DFT results

## Cl2CuNa (R-3m)
HSE06 results
computed least direct gap: 4.91 eV

## Zr6PbSn (Pm-3)
PBEsol results
magnetic moment: 0.00 μB/atom

## germanium diiodide (GeI2) (R-3m)
r2SCAN+D4 results
electron effective mass: 0.36 m_e

## LiNiSb (R-3m)
r²SCAN results
mean absorption of a small sphere in water from 700 to 1350 nm: 7.7 μm² per μm³
mean absorption of a small sphere in water from 400 to 700 nm: 31.9 μm² per μm³

## FeLi3O4 (Cmmm)
a learned potential, quasi-harmonic to first order, on a structure that the potential relaxed and DFT didn't results
mean linear thermal expansion at 300 K by a learned potential: 20.3 10⁻⁶/K
mean Grüneisen parameter at 300 K by a learned potential: 1.67
thermal pressure coefficient at 300 K by a learned potential: 6.31 MPa/K
thermal expansion along a at 300 K by a learned potential: 29.1 10⁻⁶/K
thermal expansion along b at 300 K by a learned potential: 16.5 10⁻⁶/K
thermal expansion along c at 300 K by a learned potential: 15.3 10⁻⁶/K

## brannerite-type thorium titanate
r2SCAN+rVV10 results
density: 6.12 g/cm³
energy above competing phases: 10 meV/atom
cohesive energy: 7.37 eV/atom
lab value: density = 6 g/cm³ (β, brannerite, single crystal, directly measured)

## B6C3S2Se, sheet
HSE06 results
remark: doubtful
ionization potential: 5.28 eV

## Sr2NF (R-3m)
the Bethe-Salpeter equation (on r2SCAN's bands) results
binding energy of the lowest singlet exciton by the Bethe-Salpeter equation: 0.450 eV
height of the first bright exciton above the lowest singlet: 0.000 meV
separation of the lowest singlet from the first that isn't dark: 0.000 meV
height of the lowest singlet exciton above the lowest triplet: 72.2 meV

## ReW (Pm-3m)
PBE results
formation energy: 0.09 eV/atom

## Ge2Li4Th (R-3m)
r2SCAN+rVV10 results
magnetic moment: 0.00 μB/atom

## Rb2SnSrTe4 (I-42m)
HSE06 results
computed least direct gap: 1.87 eV

## NiAs-type NiTe (P63/mmc)
r²SCAN results
volume: 18.3 Å³/atom
lab value: volume = 18.15 Å³/atom (diffraction)

## BaAl2O4 (Ama2)
r²SCAN results
energy above competing phases: -24 meV/atom

## Sn6SiO8 (P63mc)
PBE results
remark: doubtful: it includes the strain energy of another functional's geometry
formation energy: -1.47 eV/atom

## Ga4ScV2 (I4/mmm)
r²SCAN results
largest atomic moment: 1.57 μB
magnetisation: 0.00 T
size of the spin polarisation at Fermi level: 0.0 %
lead of parallel spins over the best other order: -115 meV per magnetic atom

## Sb2SeTe2 (P-3m1)
r2SCAN+D4 results
magnetic moment: 0.00 μB/atom